DFT results

[r2SCAN+rVV10] RaP3 [P21/c]: mean Bader charge (Ra) = 1.45 e, mean Bader charge (P) = -0.48 e
[DFT (PBEsol)] Rb2PtBr2I4 [I4/mmm], S substituting for Br, 1 in 8: net spin moment of the cell = 1.001 μB, largest spin moment on one atom = 0.498 μB
[DFT (r2SCAN)] hexagonal intermetallic YIn2 [P6/mmm, hexagonal]: reflectance (450 nm) = 55 %, reflectance (550 nm) = 60 %, reflectance (633 nm) = 57 %, reflectance (650 nm) = 56 %
[DFT (r2SCAN)] tetragonal cerium cobalt germanide CeCoGe3 [I4mm, tetragonal]: net magnetic moment = 0.00 μB/atom; vs experiment: saturation moment per atom 0.086 μB (single crystal, in a saturating field, along c, magnetization)
[DFT (PBEsol)] VWMoSe6 [P3m1], on the lattice of NbWMoSe6: density of states within about 0.2 eV of the Fermi level = 0.170 states/eV per atom, spin polarisation near the Fermi level = -39.76 %, largest spin moment on one atom = 1.058 μB
[r2SCAN with HSE06 band edges] hexagonal Zr2N2Se [P6_3/mmc, hexagonal], interstitial Zr (remark: further charges may be stable): transition level above valence band (+4/+3) = 0.44 eV, transition level below conduction band (+4/+3) = 0.71 eV, transition level above valence band (+3/+2) = 0.78 eV, transition level below conduction band (+3/+2) = 0.38 eV
[DFT (r2SCAN)] rhombohedral InGa4As2Sb3 [R3m, rhombohedral], +1.5% uniaxial strain along [0001], other dimensions held: mean distance to the nearest neighbour = 2.576 Å, shortest distance from In to its first shell of neighbours = 2.640 Å, longest distance from In to its first shell of neighbours = 2.867 Å
[r2SCAN+rVV10] tetragonal AgGa2AsSe2 [I-4m2, tetragonal]: electrons per atom (filled shells, Ag 4d) = 9.8, band centre from the valence band top (filled shells, Ag 4d) = -3.56 eV, electrons per atom (filled shells, Ga 4s) = 1.0, band centre from the valence band top (filled shells, Ga 4s) = -7.49 eV, electrons per atom (filled shells, Ga 4p) = 1.8, electrons per atom (filled shells, As 4s) = 1.4
[HSE06 + spin-orbit coupling] Al0.375Ga0.625As/AlAs0.4375P0.5625 on In0.3125Ga0.6875P(001): electron barrier from the first layer into the second = -0.479 eV, hole barrier from the first layer into the second = 0.681 eV, computed first layer's gap = 1.822 eV, computed second layer's gap = 2.024 eV
[DFT (r2SCAN)] monoclinic RaTeO3 [P2_1/m, monoclinic]: electrons per atom (filled shells, Te 5s) = 1.2, band centre from the valence band top (filled shells, Te 5s) = -7.99 eV, electrons per atom (filled shells, Te 5p) = 2.0, band centre from the valence band top (filled shells, Te 5p) = -3.86 eV, electrons per atom (filled shells, O 2p) = 5.1, band centre from the valence band top (filled shells, O 2p) = -2.00 eV
[DFT (r2SCAN)] tetragonal intermetallic Nb5W4 [I4/mmm, tetragonal]: mean ε2 of the transitions between bands from 800 to 2500 nm = 39.4, mean absorption of a small sphere in water from 700 to 1350 nm = 4.2 μm² per μm³, mean absorption of a small sphere in water from 400 to 700 nm = 11.5 μm² per μm³
[r2SCAN with HSE06 band edges] wurtzite AlAs [P63mc], As vacancy, in the growth that favours it most (remark: further charges may be stable): formation energy with Fermi level at valence band top (charge +3) = 1.72 eV, formation energy with Fermi level at valence band top (charge +2) = 1.98 eV, formation energy with Fermi level at valence band top (charge +1) = 2.08 eV, formation energy with Fermi level at valence band top (charge 0) = 3.34 eV, formation energy with Fermi level at valence band top (charge -1) = 4.66 eV, formation energy with Fermi level at valence band top (charge -2) = 6.63 eV
[r2SCAN+rVV10] triclinic C17H26N2O9 [P1, triclinic]: electron density of states mass = 13 m_e, effective density of conduction states at 300 K = 1.2e+21 per cm³, distance to the next conduction band = 0.01 eV, hole mass = 10 m_e, hole density of states mass = 11 m_e, effective density of valence states at 300 K = 8.8e+20 per cm³
[DFT (r2SCAN)] Ta3AlC2 MAX phase, at 600 K (remark: metallic, and in good metals electrons carry most of the heat; by r2SCAN, their part is 28 W/(m K) at 300 K; the lattice part leaves out scattering by electrons, so may be too high): lattice thermal conductivity = 18 W/(m K), isotopically pure lattice thermal conductivity = 18 W/(m K), lattice thermal conductivity in 100 nm grains = 11 W/(m K), lattice thermal diffusivity = 6.0 mm²/s, isochoric heat capacity = 2.91 MJ/(m³ K), heat capacity weighted anharmonic linewidth percent of frequency = 0.67
[DFT (PBEsol)] tetragonal intermetallic Ru2Al3 [I4/mmm, tetragonal], -4.5% biaxial strain in the (110) plane: volume = 12.6 Å³/atom
[r2SCAN+U] monoclinic barium zirconium vanadium oxide Ba3Zr2VO9 [C2/m, monoclinic]: field gradient Vzz (Zr) = 3.42 ×10²¹ V/m², field gradient's asymmetry (Zr) = 0.07, quadrupole coupling size (Zr) = 14.6 MHz, highest NQR line (Zr) = 4.36 MHz, field gradient Vzz (V) = 3.91 ×10²¹ V/m², field gradient's asymmetry (V) = 0.00